BaMg5Au3 in Cmcm was studied in r2SCAN, where its d_NN(Mg–Au) equals 2.69 Å and its d_NN(Ba–Au) equals 3.59 Å. ordered Ga0.75Al0.25N in P-43m was studied in r2SCAN, where its d_NN(Al–N) equals 1.89 Å and its d_NN(Ga–N) equals 1.95 Å. LaPd3Ge in Cmcm was studied in r2SCAN, where its ρλ product along the least favorable axis equals 24.0 ×10⁻¹⁶ Ω m². Within r2SCAN, Ti2NiSb in P21/m is found to have a formation enthalpy of -0.44 eV atom⁻¹. BiScSe3 in R3m was studied in r2SCAN, where its powder SHG coefficient equals 72.3 pm/V, its maximum second-order NLO coefficient d for co-polarized fundamental and SH waves equals 136 pm/V and its Miller's rule coefficient Δ equals 0.084 pm/V. Ti5B6 in Cmmm was studied in r2SCAN+DMFT at 600 K with a fixed double counting, where its DMFT magnetic-ion character of the band-edge states (lesser of the two edge values, 0 if there is no gap or a broad band defines it) equals 0.00 %. Within r2SCAN + SOC, gibbsite Al(OH)3 in P21/c is found to have a band gap E_g including spin-orbit coupling (r2SCAN) of 5.95 eV. Within HSE06, interstitial copper in InBr3 in R-3 is found to have a double donor level (+2/+1) above E_v of 0.84 eV and a double donor level (+2/+1) below E_c of 2.97 eV. Within r2SCAN, Sc3RhIr2 in P-3m1 is found to have a 3d-projected electron count per Sc site in the occupied bands of 1.8, a normalized first moment of the occupied Sc 3d projected density of states about E_F of -2.93 eV, a 4d-projected electron count per Rh site in the occupied bands of 8.4, a normalized first moment of the occupied Rh 4d projected density of states about E_F of -2.93 eV, a 5d-projected electron count per Ir site in the occupied bands of 8.1 and a normalized first moment of the occupied Ir 5d projected density of states about E_F of -3.11 eV. Within HSE06 + SOC, Si0.125Ge0.875/Ge on Si0.25Ge0.75(001) is found to have a conduction-band offset (Ge minus Si0.125Ge0.875) of -0.024 eV, a valence-band offset (Si0.125Ge0.875 minus Ge) of -0.128 eV, a computed bandgap of Si0.125Ge0.875 of 0.856 eV and a computed bandgap of Ge of 0.704 eV. Within r2SCAN+rVV10, VF5 in Pnma is found to have a 3d-projected electron count per V site in the occupied bands of 2.6, a vanadium 3d band centre (filled states only, valence band top at zero) of -3.38 eV, a 2p-projected electron count per F site in the occupied bands of 5.4 and a fluorine 2p band centre (filled states only, valence band top at zero) of -1.80 eV. A (010) slab of HfGeTe4 in Cmc21 was studied in band alignment in G0W0 (on r2SCAN's bands), where its surface G0W0 ionization potential equals 5.18 eV, its surface G0W0 electron affinity equals 4.42 eV, its hole barrier height Φ_h from InP (G0W0, most stable facet) equals -0.81 eV, its G0W0 limiting barrier height from InP equals -0.81 eV and its conduction-band discontinuity ΔE_C with respect to InP (one-shot GW, lowest-energy surface) equals 0.11 eV. K2MgPu3O12 in P-1 was studied in r2SCAN+U, where its ΔE_hull equals 111 meV/atom and its crystal density equals 5.53 g/cc. MgZr in Pmmn was studied in r2SCAN, where its plasma frequency equals 2.72 eV, its √⟨v_F²⟩ equals 3.06 ×10⁵ m/s, its electrical resistivity times electron MFP equals 22.1 ×10⁻¹⁶ Ω m², its lowest Drude plasma frequency equals 1.73 eV, its largest principal plasma frequency equals 3.10 eV and its best-axis ρλ equals 17.4 ×10⁻¹⁶ Ω m². Within r2SCAN, MgTiN2 in Pnma is found to have a static dielectric constant of 80.0. brownmillerite Ba2In2O5 was studied in r2SCAN + SOC, where its Seebeck coefficient at zero doping and T = 900 K equals -372 μV K⁻¹. Sc6InGa2S3 in C2/m was studied in PBEsol, where its lowest optical phonon frequency at Γ (imaginary shown as negative) equals 57.26 1/cm. Within r2SCAN+rVV10, C5H9N2NaO6 in P-1 is found to have a stiffness coefficient c45 of -2.2 GPa, a stiffness coefficient c46 of 1.7 GPa and a stiffness coefficient c56 of -1.2 GPa. KHTeO3 in P-1 was studied in r2SCAN, where its hole effective mass along a direction 16° from [011] equals 1.5 m_e, its effective mass of holes at 19° to the b-axis equals 3.8 m_e and its hole effective mass at 12° from the normal to the bc plane equals 9.8 m_e. CoPd6Cu in Fm-3m was studied in r2SCAN, where its stiffness coefficient c11 equals 214 GPa, its stiffness coefficient c12 equals 155 GPa and its stiffness coefficient c44 equals 78.3 GPa. When unstrained Lu2Si2O7 (C2/m) is measured, the optical gap is 7.15 eV (10 K, exciton peak in synchrotron VUV luminescence excitation). beta-Lu2Si2O7 (+3% biaxial strain in the (100) plane, other dimensions held) was studied in PBEsol+D3(BJ), where its computed lowest direct band-gap energy E_dir equals 4.511 eV. SrPb2NpO8 in Cmmm was studied in r2SCAN, where its formation enthalpy equals -2.01 eV atom⁻¹. CdAlSbTe in R3m (at 600 K) was studied in r2SCAN+rVV10, where its frequency below which phonons contribute 50% of κ_L equals 42 1/cm and its frequency below which phonons contribute 90% of κ_L equals 87 1/cm. Within r2SCAN, CaTaNi10 in Pmmm is found to have an average Bader volume of Ca of 12.1 Å^3, an average Bader volume of Ta of 14.5 Å^3 and an average Bader volume of Ni of 12.5 Å^3. MnCo2B4 in Immm (spins up-up-down-down) was studied in HSE06, where its net spin moment equals 0.00 μB/atom. Within r2SCAN+rVV10 shifted to the HSE06 gap, Na2MgZrTe4 in P2/m is found to have a 589 nm refractive index along an indicatrix axis inclined at 47° to a of 3.06, a b-axis refractive index at 589 nm of 4.16 and a n(589 nm) at 29° from c of 4.36. C13H9FN4O4 in P-1 was studied in r2SCAN+rVV10, where its hole effective mass at 16° from the normal to the bc plane equals 1.8 m_e, its effective mass of holes at 12° to the b-axis equals 7.5 m_e and its m* of holes at 2° from the normal to (001) equals 31 m_e. Within r2SCAN+rVV10, C7H10AgN3O3 in P-1 is found to have a main component V_zz of the EFG tensor at Ag of -20.4 ×10²¹ V/m² and an EFG asymmetry parameter η at the Ag site of 0.12. Within r2SCAN+rVV10, Sc7P3 in P63mc is found to have a crystal density of 3.45 g/cc, a formation energy with respect to competing phases of 7 meV/atom, an E_coh per atom of 5.09 eV atom⁻¹ and a density of states at the Fermi level of 0.55 per eV per atom. N vacancy in Sm2O2(CN2) in P-3m1 was studied in r2SCAN with HSE06 band edges (remark: further charges may be stable; 4f levels left out), where its triple acceptor level (−2/−3) above E_v equals 4.87 eV and its triple acceptor level (−2/−3) below E_c equals 0.17 eV. HfTi2Mo in Immm was studied in r2SCAN, where its stiffness coefficient c44 equals 57.5 GPa, its stiffness coefficient c55 equals 58.7 GPa and its stiffness coefficient c66 equals 54.1 GPa. Ti3NbRh4 in Pmma was studied in r2SCAN, where its Re ε_r at 633 nm wavelength equals -2.1 and its dielectric loss factor ε″ at 633 nm wavelength equals 24.